Simulation summary

| formula | symmetry | case | experiment | functional | remark | result |
|---|---|---|---|---|---|---|
| EuF3 | Pnma | - | a = 6.616, b = 7.013, c = 4.392 Å (diffraction, on the paper's own axes) | r²SCANh | - | lattice constant a 6.630 Å; b-axis length 7.000 Å; unit-cell parameter c 4.366 Å |
| orthorhombic VFeRhPt | No. 47 | -0.5% uniaxial strain along [001] | - | optB88-vdW | doubtful | density of states within about 0.2 eV of the Fermi energy 0.565 states/eV per atom; mean Fermi speed 3.612 10⁵ m/s; near-E_F spin polarization -66.84 %; largest local magnetic moment (spin contribution) 2.674 μ_B |
| tetragonal IrCuAg | No. 129 | - | - | DFT-r2SCAN | - | E_f 0.1 eV per atom |
| trigonal CoAu3Al6 | No. 156 | - | - | DFT-r2SCAN | - | shortest Co–Al bond length 2.36 Å; shortest Au–Al bond length 2.52 Å |
| trigonal Cs2PdC2 | No. 164 | temperature: 600, bands: hse06, carriers: electrons, doping: 19 | - | phonons at Γ and the response to a field (r²SCAN+rVV10) | - | static dielectric constant used in AMSET 13.3; effective polar-mode energy E_po 12 meV |
| V3Ru2Pt3 | Immm | - | - | DFT-r2SCAN | - | maximum spin moment within an atomic sphere 1.69 μ_B |
| orthorhombic Sr2Pt3Si5 | No. 72 | - | - | DFT-r2SCAN | - | ρ × λ (worst axis) 30.4 ×10⁻¹⁶ Ω m² |
| tetragonal CaCrRhP2 | No. 119 | - | - | DFT-r2SCAN | - | bulk modulus 111 GPa |
| monoclinic C2H5F6N2Bi | No. 14 | - | - | DFT (LDA) | - | electron band mass 1.89 m₀ |
| cubic Mn4B | No. 221 | - | - | DFT-r2SCAN | - | maximum on-site magnetic moment 4.42 μ_B; magnetisation μ_0M 0.85 T; abs(P(E_F)) 44 %; lowest energy among non-FM spin configurations, referenced to FM -236 meV per magnetic atom |
| monoclinic Li3SmHo2S6 | No. 12 | - | - | r²SCAN shifted to the HSE06 gap | 4f levels left out | E_onset (direct absorption, α = 1/μm) 3.80 eV; calculated blueshift of the absorption onset from the bandgap 0.99 eV; E_onset (direct absorption, α = 10/μm) 3.88 eV; absorption coefficient at 589 nm from direct transitions 0.00 per μm; η_max of an ideal 0.5 μm thick solar cell (direct transitions only) 0.2 % |
| monoclinic Nb2Cr2C3 | No. 12 | - | - | DFT-r2SCAN | - | modulus of elasticity in shear 152 GPa; Young's modulus E 374 GPa; Poisson ratio 0.23; mass density 6.95 g/cm^3; bulk modulus (K) 227 GPa; universal anisotropy index (5G_V/G_R + K_V/K_R − 6) 0.27 |
| rhombohedral Mg3Sc6O | No. 166 | Sc_{Mg}^0 defect, 40-atom cell | - | r²SCAN+rVV10 | - | density of states within about 0.4 eV of the Fermi energy 1.238 states/eV per atom |
| trigonal LaNiPdGa | No. 164 | - | - | DFT-r2SCAN | - | shortest Ni–Ga bond length 2.52 Å; shortest Pd–Ga bond length 2.57 Å; shortest La–Ni bond length 2.72 Å |
| marcasite iron ditelluride | No. 58 | O_{Te} defect, in the growth that favours it most | - | r²SCAN with HSE06 band edges | further charges may be stable | charge-state +1 formation energy (E_F at the VB maximum) 2.94 eV; charge-state 0 formation energy (E_F at the VB maximum) 3.36 eV; charge-state -1 formation energy (E_F at the VB maximum) 3.74 eV; charge-state -2 formation energy (E_F at the VB maximum) 4.86 eV |
| triclinic SrZnSn(PO4)2 | No. 2 | - | - | DFT-r2SCAN | - | wavenumber of the highest-lying longitudinal polar phonon 1174 cm-1 |